| compound | space group | system | functional | remark | computed E_gap [eV] | experiment |
|---|---|---|---|---|---|---|
| SrMoF6 | I4/m | - | r2SCAN meta-GGA | doubtful: the run may have ended in a false, metastable or unconverged electronic or spin state | 0.00 | - |
| SnSeTe | P-3m1 | under biaxial strain of +3% in the (0001) plane, other dimensions fixed | HSE06 hybrid DFT | - | 0.00 | - |
| C9H11AlO2S | P-1 | - | HSE06 hybrid DFT | - | 4.94 | - |
| Tl3NpSn2S6 | C2/m | - | HSE06 hybrid DFT | - | 0.00 | - |
| white tin (tin) | - | uniaxial strain ε = -3% along [110] | HSE06 hybrid DFT | - | 0.00 | unstrained Sn (I41/amd): band gap = 0 eV (a metal, no gap) |
| ScCo2B4 | Immm | - | r2SCAN meta-GGA | - | 0.00 | - |
| RbScO2 | P63/mmc | P = 1.5 GPa | evGW0@PBEsol | - | 5.83 | - |
| Rb3IBrF | C2/m | - | r²SCAN+rVV10 | - | 4.66 | - |
| Sc5Co4Cu | P4/mmm | - | r2SCAN meta-GGA | - | 0.00 | - |
| Na4InSbO6 | C2 | - | r2SCAN meta-GGA | - | 3.12 | - |
| Al2SiO5 | Pnnm | - | GW (G0W0 from r²SCAN) | - | 8.40 | band gap = 9.2 eV (andalusite, 300 K, normal-incidence specular reflectance) |
| Ba2MgS2Br2 | I4/mmm | +2.4% (001) biaxial strain | HSE06 hybrid DFT | - | 3.63 | - |
| TiNb2Mo3 | Cmm2 | +3.6% (100) biaxial strain | DFT-LDA | - | 0.00 | - |
| Cs3RbCaCr3I12 | R-3 | - | HSE06 hybrid DFT | - | 1.68 | - |
| Tl2TeCl6 | Fm-3m | - | HSE06 hybrid DFT | - | 3.10 | - |
| LuGaO3 | Pm-3m | - | HSE06 hybrid DFT | - | 4.59 | - |
| ZrOSe | R-3m | - | HSE06 hybrid DFT | - | 2.09 | - |
| Cs3CuF6 | P-1 | at 4 GPa | HSE12 | - | 4.81 | - |
| NiAs-type MgSe | P63/mmc | - | HSE06 hybrid DFT | - | 3.36 | MgSe (zinc blende, F-43m): band gap = 4.05 eV (300 K) |
| C14H8O3 | P21212 | - | HSE06 hybrid DFT | - | 3.87 | - |
| L12-ordered CoPt3 | - | +2.4% [110]/[001] shear strain | TPSS | - | 0.00 | - |
| CaPd4O8 | R-3m | fixed BaPd4O8 cell | HISS+SOC | doubtful | 1.50 | - |
| In3AlP4 | R3m | - | HISS | - | 2.37 | In3AlP4 (alloy, P63mc): band gap = 2.05 eV (nanostructure, 300 K, cathodoluminescence) |
| langbeinite-type Rb2Mg2W3O12 | - | - | HSE06 hybrid DFT | - | 6.05 | - |